Formula & Space group & Case & measured & Theory & Remark & Result \\
\hline
intermetallic K$_{2}$CdPb & #63 & - & - & r2SCAN & - & F$_{vib}$(50 K) 12 meV per atom; F$_{vib}$(100 K) 1 meV per atom; F$_{vib}$(200 K) -36 meV per atom; F$_{vib}$(298 K) -85 meV per atom; F$_{vib}$(600 K) -281 meV per atom; F$_{vib}$(1000 K) -600 meV per atom \\
C$_{12}$H$_{10}$CuN$_{12}$ & #2 & (001) in-plane biaxial strain of +0.75% & - & HSE06+D3(BJ) & doubtful & hole effective mass m$_{h}$* harmonically averaged over directions 3.916 m0 \\
(001) HfSSe$_{2}$ surface & #11 & - & - & r2SCAN+rVV10 & - & surface energy per unit area 0.18 J/m2 \\
crystalline Pd$_{3}$Ir gate on amorphous HfO$_{2}$, interfacial oxygen 4.5 nm⁻² & - & - & - & r2SCAN & a learned potential made the glass; this method failed its lab check & effective work function of the metal on the dielectric 5.902 eV \\
BrNNd$_{2}$O & #156 & - & - & r2SCAN & - & electron effective mass in the ab plane 0.39 m0; effective mass of electrons along the crystallographic c axis 0.93 m0 \\
BeP2 & C2/c & V substituting for P (site 1 of 5), 1 in 16 & - & PBEsol & - & total magnetization of the cell 3.997 Bohr magnetons; largest atomic spin magnetic moment 2.495 Bohr magnetons \\
Na$_{3}$LaPu$_{2}$S$_{6}$ (sodium lanthanum plutonium sulfide) & #12 & - & - & r2SCAN shifted to the HSE06 gap & - & refractive index at 589 nm nearly normal to the ab plane 2.12; refractive index at 589 nm in a direction 5° from the a axis 2.38; refractive index n$_{b}$ at 589 nm 2.41 \\
BrClI$_{2}$N$_{4}$Zr$_{4}$ & #39 & - & - & r2SCAN+D3(BJ) & - & calculated energy gap 2.04 eV \\
CdGa$_{2}$SnP$_{4}$ (cadmium gallium tin phosphide) & #121 & (102) surface plane & - & r2SCAN+rVV10 & - & surface energy per unit area 0.90 J/m2 \\
(101) intermetallic Hf$_{5}$PtZn$_{4}$ surface & #123 & 6.5 Å thick layer & - & PBEsol & - & surface energy per unit area 2.00 J/m2 \\
intermetallic Hf$_{2}$TiFe & #44 & - & - & r2SCAN & - & average QTAIM atomic volume of Hf 18.4 Å3; average QTAIM atomic volume of Ti 13.5 Å3; average QTAIM atomic volume of Fe 20.5 Å3 \\
Cs2ThI5Cl & I4mm & - & - & r2SCAN+rVV10 & - & CBM effective mass 1.60 m0 \\
L10 AuCu & - & uniaxial strain ∥ [110]: -0.8% & unstrained AuCu (P4/mmm): volume = 14.39 Å³/atom (diffraction) & vdW-DF3-opt2 & - & V/N 14.5 Å3/atom \\
orthorhombic calcium bromide & - & - & formation enthalpy = -682.8 kJ/mol & BLYP & - & ΔH$_{f}$ -2.17 eV atom⁻¹ \\
Mg3Nd & Fm-3m & - & a = 7.391 Å (Fe3Al type (D0_3)) & PBEsol & - & lattice parameter along the a axis 7.374 Å; crystal density 3.598 g/cm³; avg. NN distance r$_{NN}$ 3.193 Å \\
intermetallic ErGa$_{2}$ & #191 & - & - & r2SCAN & - & average QTAIM atomic volume of Er 17.2 Å3; average QTAIM atomic volume of Ga 21.6 Å3 \\